With DFT (r2SCAN), we obtain for Sr2Ni5Zn5 [Pmmm] a bulk elastic modulus of 97 GPa.
Calculations on MoV2C [Cmcm] with DFT (r2SCAN) yield a ρ of 7.721 g/cm³, a mean NN distance of 2.213 angstrom, a lattice parameter a of 3.039 angstrom, a unit-cell parameter b of 8.720 angstrom, a lattice constant c of 6.811 angstrom and an average Mo-site bond length (15 nearest neighbors) of 2.724 angstrom.
Calculations on Sc2Pt2In3Ga [Cm] with DFT (r2SCAN) yield a resistivity–mean free path product along the worst axis of 29.0 ×10⁻¹⁶ Ω m².
With r2SCAN+rVV10, we obtain for Ti3Sb4 [C2/m] a ρ of 6.32 g/cm³, a cohesive energy per atom of 4.13 eV atom⁻¹ and a density of states at the Fermi energy of 0.542 per eV per atom.
With r2SCAN+rVV10, we obtain for KCePo2 [R-3m] an electron effective mass in the ab plane of 13 mₑ.
Calculations on ordered Ga0.25Al0.75N [Pmn21] with DFT (r2SCAN) yield a hole polaron binding energy (Fröhlich model) of 153 meV and a binding energy Eb of the Frohlich electron polaron of 70 meV.
Calculations on CaV2Ir2 [I4/mmm] with DFT (r2SCAN) yield a spectral position of the reflectivity minimum of 440 nm and a dip reflectivity R_dip of 38 %.
Calculations on I-42d CuGaSe2(101) on R-3m Sr2NI(0001) with r2SCAN+rVV10 yield a work of separation per unit area of 0.315 J/m², a shortest nearest-neighbor distance across the interface of 2.61 angstrom and a dipole-induced potential shift at the interface of 0.246 eV.
With GAM, we obtain for As2Mo3P6W [Cm] a formation energy from the elements of -0.12 eV atom⁻¹.
With hybrid DFT (HSE06), we obtain for α-TeO2 [P41212] (+3% biaxial strain in the (001) plane, other dimensions held) a me* of 0.87 mₑ.
With PET-OMAD-S (machine-learned potential), we obtain for chalcopyrite silver indium selenide (-4.5% uniaxial strain along [110], other dimensions held) (remark: without LO-TO splitting) a top zone-centre optical mode of 217 1/cm. When unstrained AgInSe2 (I-42d) is measured, the highest zone-centre phonon is 219 cm⁻¹ (single crystal, polarised far-infrared reflectivity at room temperature).
With DFT (r2SCAN), we obtain for O33Ta13 [C2] a total magnetic moment per atom of 0.00 Bohr magnetons per atom.
With DFT (r2SCAN), we obtain for Ag4Au3Pd2 [C2/m] an electric field gradient (EFG) Vzz at palladium nuclei of 1.60 ×10²¹ V/m², a Pd-site field-gradient asymmetry parameter of 0.14, a magnitude of e²qQ/h at the Pd site of 25.6 MHz and a highest-frequency Pd NQR line of 7.65 MHz.
Calculations on Ce2O4PuTe [P4/mmm] with r2SCAN+U yield a Fermi-level DOS projected onto Te 5p orbitals (per eV per Te atom) of 0.035.
Calculations on As4GaIn4P [Imm2] (-0.8% uniaxial strain along [010]) with DFT-PBEsol yield a softest optical mode frequency at q = 0 (negative if unstable) of 42.03 1/cm.
With optB86b-vdW, we obtain for UPtSn [P-62m] a mean density of states in a window of roughly ±0.2 eV centred on EF of 2.201 states/eV per atom, a DOS spin polarization near EF of 69.02 % and a largest local magnetic moment (spin contribution) of 2.326 μB.
With DFT-PBEsol, we obtain for Ba2Pd3Bi3 [Immm] a mean density of states in a window of roughly ±0.4 eV centred on EF of 0.388 states/eV per atom.
Calculations on the (111) surface of Pd2MnIn [Fm-3m] (ending in half a plane of Mn over Pd) with DFT (r2SCAN) yield a mean in-plane tensile surface stress of 0.3 N/m.
With DFT (r2SCAN), we obtain for barium superoxide [C2] a maximum integrated spin magnetization within an atomic sphere of 0.31 μB and a relative energy of the lowest-lying non-altermagnetic spin structure (lowest altermagnet taken as zero) of -1.3 meV per magnetic atom.
With DFT (r2SCAN), we obtain for Au5BiMn [P4/mmm] a resistivity–mean free path product along the worst axis of 17.4 ×10⁻¹⁶ Ω m².
With DFT (r2SCAN), we obtain for AsFeNi6 [P4/mmm] an electric field gradient (EFG) Vzz at iron nuclei of 1.05 ×10²¹ V/m², a Fe-site field-gradient asymmetry parameter of 0.00, an electric field gradient (EFG) Vzz at arsenic nuclei of 3.29 ×10²¹ V/m², an As-site field-gradient asymmetry parameter of 0.00, a magnitude of e²qQ/h at the As site of 24.8 MHz and a highest-frequency As NQR line of 12.4 MHz.
With r2SCAN+rVV10, we obtain for AcOTl2 [P4/nmm] a formation energy from the elements of -1.71 eV atom⁻¹.
Calculations on Rb2S4SeZn2Zr [Cmcm] with DFT (r2SCAN) yield a formation energy from the elements of -1.39 eV atom⁻¹.
With r2SCAN+rVV10, we obtain for Rb2PtAs2 [Cmcm] a total magnetic moment per atom of 0.00 Bohr magnetons per atom.